Simulation summary

TaMo2 (P4/mmm)
functional: DFT (r2SCAN)
volume: 16.3 Å³ per atom

cubic YMgPt4 (F-43m, cubic)
functional: DFT (r2SCAN)
volume: 17.9 Å³ per atom

Sc3SiS2 (Immm), -0.5% biaxial strain in the (001) plane
functional: r2SCAN+D3(BJ)
volume: 18.2 Å³ per atom

tetragonal NdInOSe2 (P4/nmm, tetragonal), at p = 3 GPa
functional: DFT-PBEsol
volume: 20.2 Å³ per atom

orthorhombic LiTlUSe3 (Cmcm, orthorhombic)
functional: r2SCAN+rVV10
volume: 26.7 Å³ per atom

tetragonal GeS2 (P4_2/nmc, tetragonal), under uniaxial strain of +2% in the [001] direction
functional: HSE06+D3
volume: 23.5 Å³ per atom
measured: unstrained GeS2 (I-42d): volume 22.88 Å³/atom (diffraction)

monoclinic MnFeGe2 (P2_1, monoclinic)
functional: DFT (r2SCAN)
volume: 13.6 Å³ per atom

orthorhombic ordered CaCd0.5Zn0.5Se2 (Pmm2, orthorhombic)
functional: SevenNet-0 (machine-learned potential)
volume: 31.0 Å³ per atom

monoclinic Na3Ce2CrS6 (C2/m, monoclinic)
functional: DFT (r2SCAN)
volume: 22.7 Å³ per atom

Rh2NiAg3 (C2/m)
functional: DFT (r2SCAN)
volume: 15.0 Å³ per atom

ErAgTe2 (P-421m), at 2 GPa
functional: hybrid DFT (HSE06)
volume: 28.3 Å³ per atom

SrAuSi2 (Cmcm)
functional: hybrid DFT (HSE06)
volume: 21.1 Å³ per atom

tetragonal SrHgIn3 (I4mm, tetragonal)
functional: DFT (r2SCAN)
volume: 27.9 Å³ per atom

Hg0.109Mg0.891S (F-43m, cubic), random alloy
functional: r2SCAN+rVV10
volume: 22.8 Å³ per atom

tetragonal CuAgZnSiSe4 (I-4, tetragonal)
functional: DFT (r2SCAN)
volume: 22.6 Å³ per atom

Bf-TiB
functional: DFT-PBEsol
volume: 10.4 Å³ per atom
measured: TiB (Pnma): volume 10.67 Å³/atom (diffraction)